tetragonal Li3PSe4 (lithium tetraselenophosphate) [I-42m, no. 121]; LDA; ΔH_f: -0.76 eV per atom
tetragonal Ca2PbN2 [I4/mmm, no. 139]; PET-OMat-S (machine-learned potential); ΔH_f: -0.43 eV per atom
cubic Ba2ReTcO6 [Fm-3m, no. 225]; HSE; atomic volume: 13.0 Å^3/atom
monoclinic NbSe2I2 [C2/m, no. 12]; optB86b-vdW; calculated E_gap: 0.82 eV
trigonal ordered In0.25Ga0.75Se0.25S0.75 [P3m1, no. 156]; rev-vdW-DF2; D_calc: 4.34 g/cm^3; energy above the convex hull of competing phases: 35 meV atom⁻¹
monoclinic LiVF3 [P21/c, no. 14]; r2SCAN+rVV10; calculated E_gap: 2.91 eV
rhombohedral Th2TeI2 [R-3m, no. 166]; r2SCAN+rVV10; D_calc: 8.29 g/cm^3; energy above the convex hull of competing phases: 61 meV atom⁻¹; crystal binding energy relative to isolated atoms: 4.84 eV per atom; DOS(E_F): 0.67 per eV per atom
rhombohedral SrB2SnO6 [R-3, no. 148], same cell size and shape as CaB2SnO6; HSE06@PBE; calculated E_gap: 5.97 eV
B-holmium sesquioxide; r²SCAN; atomic volume: 13.4 Å^3/atom; vs measured: Ho2O3 (Ia-3): volume = 14.80 Å³/atom (diffraction)
BiSeCl [Pnma]; r2SCAN+rVV10; magnetic moment: 0.00 μB/atom
orthorhombic RuS2 (ruthenium(IV) sulfide) [Pnnm, no. 58]; PET-OMat-S (machine-learned potential); softest optical mode frequency at q = 0 (negative if unstable): 152.9 cm⁻¹
CsCl-type MgY; GGA-PBE; atomic volume: 28.1 Å^3/atom; vs measured: volume = 27.65 Å³/atom (diffraction)